With r²SCAN+U, we obtain for Mn₂OF₃ (Cmcm) an effective density of states for holes at T = 300 K of 2.8e+20 cm^-3, a ΔE to next VB (same spin) of 0.04 eV and an absolute VBM↑–VBM↓ separation of 1.97 eV. With r²SCAN, we obtain for Cr₂ZnGe (Pmmn) a ΔEf of 0.0 eV per atom. Calculations on the Rh/InAlP₂ (001) interface with r²SCAN with HSE06 band edges (remark: this method failed a lab check: a barrier's change between two contacts on one III–V crystal; this method failed a lab check: a barrier's change between two nitrides or other such compounds on Si or Ge) yield a φBn of 1.10 eV and a φBp of 1.13 eV. With r²SCAN, we obtain for the CsBaZn[B(OH)₄]F₄(100) surface (I-4) a surface formation energy of 0.2 J/m2. Calculations on Nb₃Te₂ (I4/mmm) with PBEsol with spin–orbit coupling yield an electrical resistivity along the a axis at 300 K of 21 uOhm cm and a c-axis resistivity at 300 K of 190 uOhm cm. With HSE, we obtain for Cd₂(PO₄)(OH) (P-1) a calculated lowest direct bandgap of 4.16 eV and a calculated electronic band gap Eg with SOC included of 4.07 eV. With r²SCAN+rVV10, we obtain for Ta2SiTe4 (P-1) an area-normalized exfoliation energy of 20.6 meV/Å^2. Calculations on a ScSi (111)/SnSe₂ (0001) junction with r²SCAN+rVV10 (remark: this method failed a lab check: work of separation) yield a separation work of 1.91 J/m2. With GFN1-xTB (tight binding), we obtain for Pd₇Cu (I4/mmm) an elastic constant C44 of 31.52 GPa, a Poisson's ratio (Voigt–Reuss–Hill average) of 0.425, a longitudinal wave velocity of the polycrystalline aggregate of 3.937 km s⁻¹, a S-wave velocity of the polycrystalline material of 1.418 km s⁻¹ and a ΘD (elastic) of 192.6 K. Calculations on SrMgGe₃ (Cmcm) with r²SCAN yield a bulk elastic modulus of 50 GPa. With r²SCAN+rVV10, we obtain for AgAu₂GaTe₄ (I-42m) an Im ε_inter at ħω = 3 eV of 4.3 and an Im ε_inter at ħω = 5 eV of 8.7. With r²SCAN, we obtain for PrBi₂O₄Br (P4/mmm) (at 300 K) a κL,a of 8.0 W/(m·K), a κ_lat (b axis) of 8.0 W/(m·K) and a LTC along the c-axis of 1.2 W/(m·K). With HSE, we obtain for 3R-AgGaO₂ a D_calc of 7.202 g/cc, a mean nearest-neighbour distance of 2.025 Å, a unit-cell edge length a of 3.002 Å, a c lattice constant of 18.57 Å and a mean Ga–neighbor distance (6 nearest neighbors) of 2.001 Å. As measured, it has a = 2.989, c = 18.534 Å (3-layer polytype, powder). With HISS, we obtain for IrGe (P2₁3) a Poisson's ratio (Voigt–Reuss–Hill average) of 0.380, a longitudinal wave velocity of the polycrystalline aggregate of 4.701 km s⁻¹, a S-wave velocity of the polycrystalline material of 2.072 km s⁻¹ and a ΘD (elastic) of 288.2 K. In experiments on IrGe (Pnma), the Debye temperature is 160 K (polycrystal, calorimetric, T^3 term of normal-state low-temperature heat capacity). Calculations on SrLaAlO4 (I4mm) with r²SCAN yield an energy above the convex hull of 5 meV per atom, a cohesive energy of 6.40 eV per atom and a D_calc of 5.94 g/cc. When SrLaAlO4 (tetragonal, I4/mmm) is measured, the density is 5.93 g/cm³. With r²SCAN, we obtain for Fe₂Pd₃CuZn₂Al₄ (P-3m1) a D_calc of 7.60 g/cc, a cohesive energy of 4.02 eV per atom and a DOS(EF) of 0.424 per eV per atom. With r²SCAN, we obtain for CuMg14ZnO16 (P4/mmm) a modulus of rigidity of 122 GPa, a modulus of elasticity of 294 GPa, a Poisson's coefficient ν of 0.21, a D_calc of 4.03 g/cc, a bulk modulus (K) of 169 GPa and a universal anisotropy factor AU of 0.24. With r²SCAN+rVV10, we obtain for a W₂C (010)/Ca₂Ga₂O₅ (010) junction (remark: this method failed a lab check: work of separation) a separation work of 2.42 J/m2. With PBEsol+DMFT, we obtain for YNiHgGe2 (I-4m2) (+2.25% biaxial strain in the (001) plane, other dimensions held) a largest long-lived d-shell local moment in the paramagnetic state of 0.042 μB, a largest unscreened (instantaneous) d-shell local moment of 0.952 μB and a m*/m_band of 1.177. Calculations on EuCO₂Cl (C2/m) with r²SCAN yield a principal EFG component Vzz at the Eu site of -4.78 ×10²¹ V/m², an EFG asymmetry parameter η at the Eu site of 0.48, an unsigned quadrupole coupling constant (QCC) of Eu of 104 MHz, a maximum europium nuclear quadrupole resonance (NQR) frequency of 30.0 MHz, a principal EFG component Vzz at the C site of 2.90 ×10²¹ V/m² and an EFG asymmetry parameter η at the C site of 0.54. Calculations on Sr₂CoZrO₆ (Fm-3m) with r²SCAN+U yield an energy above the convex hull of 33 meV per atom and a D_calc of 5.76 g/cc. Calculations on a neutral vacant Te site in Ge₅As₂Te₈ (P-3m1) (site 2d at 1/3 2/3 0.32, Te-rich) with r²SCAN+rVV10 (remark: Another defect let the crystal relax to a form that is 7 meV per atom lower, so the crystal is unstable at 0 K, and these numbers are for the undistorted form) yield an energy of formation with atoms fixed at their unrelaxed positions of 2.41 eV and a change in total magnetization of 0.0 μB. Calculations on V2SiC (P63/mmc) with r²SCAN yield a mean atomic volume of 11 A^3/atom. Calculations on CaAgScS₃ (P2₁/m) with r²SCAN yield a frequency of the highest phonon mode of 349 cm⁻¹, a frequency of the uppermost LO branch as q → 0 of 349 cm⁻¹, an average phonon frequency of 185 cm⁻¹, a first-moment Debye temperature of 355 K, a width of the largest phonon bandgap of 0 cm⁻¹ and a zero-point vibrational energy of 34.4 meV per atom. Calculations on LiTaOsPb (F-43m) with PBEsol on HSE06 bands with spin–orbit coupling yield an electron mobility averaged over all directions at 300 K of 135.2 cm²/Vs and a p-type carrier mobility at 300 K (orientational average) of 130.1 cm²/Vs. With OFR2, we obtain for Sr₃NbFe₂Se₉ (P-3m1) a ΔEf of -0.9 eV per atom. Calculations on Li₄CuMn₃(PO₄)₄ (Pm) with r²SCAN+U yield an energy above the convex hull of 8 meV per atom and a D_calc of 3.57 g/cc. With r²SCAN, we obtain for Ti2GaC MAX phase (P63/mmc) a modulus of rigidity of 119 GPa and a modulus of elasticity of 283 GPa. With r²SCAN, we obtain for RuSeS (P213) a square of the largest thickness-shear coupling factor k of 0.0 %, a highest e31,f under substrate clamping of 0.05 C/m2 and a max. energy harvesting FoM of 0.01 GPa. Calculations on EuScSi₂O₇ (C2) with r²SCAN yield a volume magnetization μ0M of 0.51 T. With r²SCAN shifted to the HSE06 gap, we obtain for BaFeN₂ (Cmce) a calculated blueshift of the absorption onset from the bandgap of 0.30 eV, a photon energy hν at the 10 per micron onset of direct absorption of 1.77 eV, a direct contribution to the absorption coefficient at 589 nm of 36 per μm and an ideal PCE at 0.5 μm absorber thickness (direct transitions only) of 22.0 %. With r²SCAN+rVV10, we obtain for a-TaGeZrOx (Ta:Ge:Zr = 58:30:12) (remark: a learned potential made the glass) a material density of 6.15 g/cc.